## CrIn2BaF8 (P-1, #2)
r²SCAN+U results
Cr atomic magnetic moment μ(Cr): 3.04 μB

## CdBeSe2 (I-42d, #122), Mg_Be defect, 1 out of 8
r2SCAN results
lattice parameter a: 5.766 Å
lattice parameter c: 11.01 Å
average bond length at the dopant site (4 nearest neighbors): 2.518 Å
change in cell volume per atom: 2.776 %

## Ga3Pd4NiLa2 (P-4m2, #115)
r2SCAN results
La 5d PDOS per atom integrated over occupied states: 2.0
band center ε_5d − EF of occupied La states: -2.49 eV
La 4f PDOS per atom integrated over occupied states: 0.2
band center ε_4f − EF of occupied La states: -1.91 eV
Ni 3d PDOS per atom integrated over occupied states: 8.9
band center ε_3d − EF of occupied Ni states: -1.19 eV

## Ir2NiNb (P4/mmm, #123)
r2SCAN results
plasma frequency ωp: 4.27 eV
rms band velocity at the Fermi level: 5.21 ×10⁵ m/s
ρλ: 15.4 ×10⁻¹⁶ Ω m²
lowest plasma frequency ωp: 3.78 eV
largest principal value of ωp: 4.49 eV
electrical resistivity times electron mean free path (ρ·λ) for transport along the best axis: 13.9 ×10⁻¹⁶ Ω m²

## Ga2Mg2CaN4 (Cm, #8)
r2SCAN results
calcium phonon band centre: 186 cm^-1
magnesium phonon band centre: 344 cm^-1
gallium phonon band centre: 231 cm^-1
nitrogen phonon band centre: 498 cm^-1

## Ni4CaBaGe2 (P-6m2, #187)
r2SCAN results
C11: 188 GPa
C12: 74.5 GPa
C13: 27.9 GPa
C33: 113 GPa
C44: 13.3 GPa

## CrMgSi4O10 (P4/ncc, #130)
HSE06 results
calculated smallest direct band-gap energy Eg,dir: 4.63 eV

## NpAcBaN4 (I4mm, #107)
r2SCAN results
calculated min. direct gap (incl. SOC): 0.19 eV

## AlZr8 (I4/mmm, #139)
r2SCAN results
remark: metallic, and in good metals electrons carry most of the heat
Pugh ratio (K/G): 2.38
longitudinal wave velocity: 4.85 km/s
shear wave velocity: 2.52 km/s
mean acoustic wave velocity: 2.82 km/s
Debye characteristic temperature: 298 K
theoretical minimum κL: 0.69 W/(m K)

## Ta2CaLi2O7 (Cmcm, #63)
r2SCAN results
convex hull distance ΔE_hull: 6 meV/atom
cohesive energy Ec: 6.46 eV atom⁻¹
volumetric mass density: 6.37 g/cm3
ΔHf (incl. SOC): -3.038 eV atom⁻¹

## Al2SrO4 (C2, #5)
the RPA on formation and cohesion (on r²SCAN's orbitals) results
E_f (RPA): -3.38 eV atom⁻¹
E_coh (RPA): 5.92 eV atom⁻¹
observed: Al2SrO4 (α, P21): formation enthalpy = -2338.9 kJ/mol (298 K)

## 25.8La2O3–50.3SiO2–23.9ZrO2 glass (mol%)
r²SCAN+rVV10 results
remark: a learned potential made the glass
Cahill–Pohl κ_min at 300 K: 0.89 W/(m K)
Cahill minimum lattice thermal conductivity κ_min at high temperature: 0.99 W/(m K)
speed of sound (longitudinal): 5.10 km/s
transverse sound velocity vt: 2.65 km/s

## CuRh8Y3 (R3m, #160)
r2SCAN results
absorption cross section per particle volume (C_abs/V) for a small sphere immersed in water, 400 to 700 nm: 15 μm²/μm³
absorption cross section per particle volume (C_abs/V) for a small sphere immersed in water, 700 to 1350 nm: 3.2 μm²/μm³

## Sn2MgO5 (Cmcm, #63)
r2SCAN results
root-mean-square displacement of oxygen atoms along a at 298 K: 0.099 Å
root-mean-square displacement of oxygen atoms along b at 298 K: 0.075 Å
298 K rms displacement ⟨u_c²⟩^(1/2) of oxygen atoms: 0.076 Å

## Mg2CdHgSe4 (I-42m), Au substituting for Hg, 1 in 4
PBEsol results
remark: doubtful
M_tot per cell: 0.333 μB
maximum local spin moment: 0.081 μB

## AlCr8Ta3 (P3m1, #156)
r2SCAN results
E_form: 0.07 eV atom⁻¹

## GdY3V4O16 (C222)
r2SCAN results
V 3d PDOS per atom integrated over occupied states: 2.9
vanadium 3d band centre (filled states only, valence band top at zero): -3.00 eV
O 2p PDOS per atom integrated over occupied states: 4.8
oxygen 2p band centre (filled states only, valence band top at zero): -1.93 eV

## InAl4Sb5 (I-4)
PET-OMAD-S (machine-learned potential) results
remark: without LO-TO splitting
highest optical phonon frequency at Γ: 307 cm^-1

## Sr2Ba2P2O (I4/mmm, #139), +2% equibiaxial strain in (001), other strain components zero
PBEsol results
remark: without LO-TO splitting
highest optical phonon frequency at Γ: 303 cm^-1

## MgMoO4·H2O (P-1)
r2SCAN results
C11: 92.0 GPa
C12: 40.7 GPa
C13: 16.3 GPa
C22: 122 GPa
C23: 36.9 GPa
C33: 104 GPa

## InAlP2 (P-4m2), Ce on In's site
r²SCAN with HSE06 band edges results
transition level ε(0/+) measured from the VBM: 0.40 eV
transition level ε(0/+) measured down from the CBM: 1.88 eV

## PrRbS2 (R-3m, #166), conduction-band electrons
r²SCAN+SOC results
Seebeck coefficient S at T = 300 K and doping concentration 1e+18 cm⁻³: -536 μV K⁻¹
Seebeck coefficient S at T = 300 K and doping concentration 1e+19 cm⁻³: -339 μV K⁻¹
Seebeck coefficient S at T = 300 K and doping concentration 1e+20 cm⁻³: -156 μV K⁻¹
Seebeck coefficient S at T = 300 K and doping concentration 1e+21 cm⁻³: -43 μV K⁻¹

## W3MoS8 (P-6m2)
HSE06 results
calculated smallest direct band-gap energy Eg,dir: 1.87 eV
calculated Eg (with SOC): 1.28 eV
calculated min. direct gap (incl. SOC): 1.65 eV
observed: Mo0.25W0.75S2 (alloy, P63/mmc): optical gap = 1.9 eV (1 layer, reflectance contrast at room temperature)

## In6TeS2Se3, Cl_Se defect (site 1 of 3) in a sheet, Cl doping level: 16.7%
r²SCAN+D3(BJ)-ATM+SOC results
remark: doubtful
WF: 3.88 eV